r2SCAN+rVV10 predicts that dicalcium cuprate (Ca2CuO3) (Immm) has a spin contribution to the Cu magnetic moment of 0.48 μ_B. Experimentally, it has an ordered moment of 0.09 μB (quasi one-dimensional corner-sharing Cu-O chain structure, single crystal, for Cu, zero-field muon spin relaxation).